| Compound | Symmetry | Case | Method | Remark | Result | experiment |
|---|---|---|---|---|---|---|
| ordered InTe<sub>0.25</sub>Se<sub>0.75</sub> | P3m1 | - | r2SCAN+rVV10, averaged at 300 K | - | mean hole effective mass m<sub>h</sub>* 0.29 m₀ | - |
| Li<sub>2</sub>Ca<sub>3</sub>Hf<sub>8</sub>N<sub>12</sub> | R-3m | - | r2SCAN+rVV10 | - | mass per unit volume 9.75 g/cm3; energy relative to the most stable decomposition products 6 meV/atom; atomization energy per atom 6.67 eV/atom; electronic density of states at the Fermi level N(E<sub>F</sub>) 0.16 per eV per atom | - |
| MgGaCl<sub>3</sub> | Pm-3m | - | r2SCAN+rVV10 | - | mass per unit volume 2.83 g/cm3; energy relative to the most stable decomposition products 137 meV/atom; atomization energy per atom 3.33 eV/atom | - |
| LiBiF4 | I41/a | - | r2SCAN | - | mass per unit volume 6.22 g/cm3; energy relative to the most stable decomposition products -1 meV/atom; atomization energy per atom 4.03 eV/atom | - |
| InP3 | R-3m | - | PBE | - | calculated bandgap 0.00 eV | - |
| Sc<sub>2</sub>FeIr<sub>5</sub>B<sub>2</sub> | P4/mbm | - | r2SCAN | - | V/N 13.3 Å³/atom | volume 13.30 Å³/atom (diffraction) |
| osmium disilicide | I4/mmm | no spin | r2SCAN | - | mass per unit volume 10.24 g/cm3; atomization energy per atom 5.73 eV/atom; electronic density of states at the Fermi level N(E<sub>F</sub>) 0.60 per eV per atom | OsSi2 (orthorhombic, Cmce): density 9.66 g/cm³ |
| Sc4RuCd5 | P4/m | - | r2SCAN | - | V/N 20.6 Å³/atom | - |
| MoS2 | P-6m2 | - | r2SCAN+D4 with independent particles and r2SCAN+D4's gap | - | ion-clamped dielectric constant within the independent-particle approximation (IPA) 11.45; polarization-dependent absorption edge shift 0.81 eV | MoS2 (P63/mmc): electronic permittivity 15.2 (single crystal, in the basal plane, oscillator fit to polarized infrared reflectance) |
| LuCoC2 | P4/nmm | - | phonons alone in PBEsol, at 300 K | - | electron mean free path λ (300 K) 16.1 nm | - |
| (010)-oriented RaBeSe<sub>2</sub> surface | C2/c | - | r2SCAN+rVV10 | - | surface energy γ 0.39 J m-2 | - |
| Hf<sub>3</sub>TcCl<sub>2</sub> | P4mm | - | r2SCAN | - | degree of current spin polarization (negative when minority-spin dominated) 0.0 % | - |
| SrMg<sub>3</sub>O<sub>4</sub> | Pm-3m | - | PBE0@PBE | - | calculated bandgap 4.49 eV | - |
| 15R-zinc sulfide | - | - | r2SCAN | - | V/N 19.6 Å³/atom | volume 19.85 Å³/atom (15-layer polytype, diffraction) |
| stannite CoCu2SiS4 | - | - | r2SCAN | - | net magnetization 0.00 μB/atom | - |
| KGeF3 | P21/m | - | HSE06+D3 | - | net magnetization 0.00 μB/atom | - |
| NaN3 | R-3m | +1% uniaxial strain along [11-20] | PBEsol | doubtful: the cell may not be fully relaxed | reciprocal of the direction-averaged inverse hole effective mass 2.281 m₀; strain energy 0.027 meV/atom; uniaxial stress (+ tensile, − compressive) 0.228 GPa | - |
| ordered MoS<sub>0.5</sub>Se<sub>1.5</sub> | P2<sub>1</sub>/m | ultrathin sheet, 2 layers | PBE+D3(BJ) | - | cleaving energy 0.54 J m-2 | - |
| YAgSe<sub>2</sub> | P-42<sub>1</sub>m | - | r2SCAN, averaged at 300 K | - | mean hole effective mass m<sub>h</sub>* 0.59 m₀ | - |
| YTlSe2 | R-3m | - | GW (G₀W₀@PBE) | - | calculated E<sub>g</sub>^dir 2.671 eV | - |
| RaPbW<sub>2</sub>O<sub>8</sub> | I-4 | - | DD-r2SCANH with spin-orbit coupling | - | calculated bandgap 5.70 eV | - |
| Na5InS4 | P21/m | - | r2SCAN | - | calculated bandgap 2.60 eV | - |
| MgPd2Ga | Fm-3m | - | r2SCAN | - | V/N 14.9 Å³/atom | - |
| Li<sub>3</sub>WO<sub>3</sub>F<sub>3</sub> | Cm | - | r2SCAN+rVV10 | - | net magnetization 0.00 μB/atom | - |